Comparing methods with experiment: formation energy

### Na4NpO5 (I4/m)
| source | value | notes |
|---|---|---|
| MACE-MPA-0 (machine-learned potential) | -2.356 eV/atom | calculated |
| DFT (PBE) | -2.206 eV/atom | calculated |
| r2SCAN+U | -2.415 eV/atom | calculated |
| DFT (PBEsol) | -2.205 eV/atom | calculated |
| SevenNet-0 (machine-learned potential) | -2.255 eV/atom | calculated |
| r2SCAN+rVV10 | -2.46 eV/atom | calculated |
| r2SCAN meta-GGA | -2.438 eV/atom | calculated |
| experiment | -2300 kJ/mol, or -2.4 eV/atom | formation enthalpy, 298.15 K, solution calorimetry |

### GeSb2Te4 (R-3m)
| source | value | notes |
|---|---|---|
| r2SCAN+rVV10 | 0.027 eV/atom | calculated |
| HSE06+D3 | -0.115 eV/atom | calculated |
| rev-vdW-DF2 | -0.012 eV/atom | calculated |
| DFT (PBE) | -0.018 eV/atom | calculated |
| DFT (PBEsol) | -0.012 eV/atom | calculated |
| rVV10 | 0.004 eV/atom | calculated |
| PET-OMat-S (machine-learned potential) | 0.012 eV/atom | calculated |
| r2SCAN meta-GGA | 0.041 eV/atom | calculated |
| experiment | -79.14 kJ/mol, or -0.1172 eV/atom | formation enthalpy, layered tetradymite-like, 298 K, silver-saturated, extrapolated from 455-505 K, EMF of galvanic cells |

### TlCuSe2 (I-42d)
| source | value | notes |
|---|---|---|
| LAK | -0.283 eV/atom | calculated |
| r2SCAN meta-GGA | -0.303 eV/atom | calculated |
| HSE06 hybrid DFT | -0.328 eV/atom | calculated |
| r2SCAN+rVV10 | -0.28 eV/atom | calculated |
| DFT (PBEsol) | -0.207 eV/atom | calculated |
| DFT (PBE) | -0.232 eV/atom | calculated |
| MACE-MPA-0 (machine-learned potential) | -0.239 eV/atom | calculated |
| DFT-LDA | -0.192 eV/atom | calculated |
| experiment | -97.91 kJ/mol, or -0.2537 eV/atom | formation enthalpy, 298 K, EMF |

### CaMgSi2O6 (C2/c)
| source | value | notes |
|---|---|---|
| r2SCAN meta-GGA | -3.114 eV/atom | calculated |
| experiment | -3206.2 kJ/mol, or -3.323 eV/atom | formation enthalpy, diopside, 298 K |
| experiment | -3210.8 kJ/mol, or -3.3277 eV/atom | formation enthalpy, diopside, 298.15 K |

### rock-salt PbS
| source | value | notes |
|---|---|---|
| DFT-LDA | -0.617 eV/atom | calculated |
| experiment | -100.4 kJ/mol, or -0.5203 eV/atom | formation enthalpy, 298 K |
| experiment | -98.3 kJ/mol, or -0.509 eV/atom | formation enthalpy, cubic, 298 K |
| experiment | -100 kJ/mol, or -0.518 eV/atom | formation enthalpy, 298 K |
| experiment | -98 kJ/mol, or -0.508 eV per atom | formation enthalpy, at 298 K, by oxide melt solution calorimetry |

### CsHSO4 (P21/c)
| source | value | notes |
|---|---|---|
| SevenNet-0 (machine-learned potential) | -1.616 eV/atom | calculated |
| r2SCAN meta-GGA | -1.674 eV/atom | calculated |
| DFT (PBE) | -1.552 eV/atom | calculated |
| DFT (PBEsol) | -1.688 eV/atom | calculated |
| MACE-MPA-0 (machine-learned potential) | -1.743 eV/atom | calculated |
| experiment | -274 kcal/mol, or -1.697 eV/atom | formation enthalpy, 298 K |
| experiment | -1158.1 kJ/mol, or -1.7147 eV/atom | formation enthalpy, 298 K |
| experiment | -1145 kJ/mol, or -1.695 eV/atom | formation enthalpy, 298 K |

### La2Ni7 (P63/mmc)
| source | value | notes |
|---|---|---|
| r2SCAN meta-GGA | -0.257 eV/atom | calculated |
| experiment | -216 kJ/mol, or -0.249 eV/atom | formation enthalpy |

### Heusler Co2TiGa
| source | value | notes |
|---|---|---|
| PBE0 | -0.566 eV/atom | calculated |
| r2SCAN meta-GGA | -0.509 eV/atom | calculated |
| HSE06 hybrid DFT | -0.541 eV/atom | calculated |
| DFT (PBEsol) | -0.563 eV/atom | calculated |
| optB88-vdW | -0.517 eV/atom | calculated |
| DFT (PBE) | -0.516 eV/atom | calculated |
| DFT-LDA | -0.601 eV/atom | calculated |
| rVV10 | -0.494 eV/atom | calculated |
| experiment | -216.8 kJ/mol, or -0.5617 eV/atom | formation enthalpy, powder, 298 K, high-temperature direct synthesis calorimetry |
| experiment | -217 kJ/mol, or -0.562 eV per atom | formation enthalpy, at 298 K, by direct synthesis calorimetry |

### m-HfO2
| source | value | notes |
|---|---|---|
| HSE06 hybrid DFT | -3.638 eV/atom | calculated |
| PW91 | -3.666 eV/atom | calculated |
| DFT (PBE) | -3.486 eV/atom | calculated |
| DFT (PBEsol) | -3.633 eV/atom | calculated |
| PBE0 | -3.651 eV/atom | calculated |
| optB88-vdW | -3.967 eV/atom | calculated |
| SevenNet-0 (machine-learned potential) | -3.594 eV/atom | calculated |
| DFT-LDA | -4.032 eV/atom | calculated |
| experiment | -1144.7 kJ/mol, or -3.9547 eV/atom | formation enthalpy, monoclinic, 298 K |
| experiment | -1140 kJ/mol, or -3.93 eV/atom | formation enthalpy, monoclinic, 298 K |
| experiment | -1113 kJ/mol, or -3.845 eV/atom | formation enthalpy, monoclinic, 298 K |

### normal spinel NiAl2O4
| source | value | notes |
|---|---|---|
| AM05 | -2.19 eV/atom | calculated |
| r2SCAN+rVV10 | -2.617 eV/atom | calculated |
| r2SCAN meta-GGA | -2.638 eV/atom | calculated |
| DFT (PBEsol) | -2.334 eV/atom | calculated |
| vdW-DF2 | -2.621 eV/atom | calculated |
| experiment | -1939 kJ/mol, or -2.871 eV/atom | formation enthalpy, cubic, 298 K |
| experiment | -1915.9 kJ/mol, or -2.8367 eV/atom | formation enthalpy, 298 K |

### Au5Sn (R32)
| source | value | notes |
|---|---|---|
| PET-MAD-S 1.6 (machine-learned potential) | 0.005 eV/atom | calculated |
| DFT-LDA | -0.064 eV/atom | calculated |
| HSE06 hybrid DFT | -0.038 eV/atom | calculated |
| DFT (PBEsol) | -0.064 eV/atom | calculated |
| DFT (PBE) | -0.048 eV/atom | calculated |
| vdW-DF3-opt2 | -0.05 eV/atom | calculated |
| vdW-DF-cx | -0.049 eV/atom | calculated |
| MACE-MPA-0 (machine-learned potential) | -0.032 eV/atom | calculated |
| experiment | -34.8 kJ/mol, or -0.0601 eV/atom | formation enthalpy, ζ′, hcp |

### brucite (Mg(OH)2) (P-3m1)
| source | value | notes |
|---|---|---|
| DFT (PBE) | -1.723 eV/atom | calculated |
| experiment | -924.8 kJ/mol, or -1.917 eV/atom | formation enthalpy, 298.15 K, assessed experimental reference value |
| experiment | -924.66 kJ/mol, or -1.9167 eV/atom | formation enthalpy, brucite, 298.15 K |
| experiment | -924.2 kJ/mol, or -1.916 eV/atom | formation enthalpy, 298 K, crystalline |
| experiment | -924.5 kJ/mol, or -1.9164 eV/atom | formation enthalpy, brucite, 298 K, calorimetry |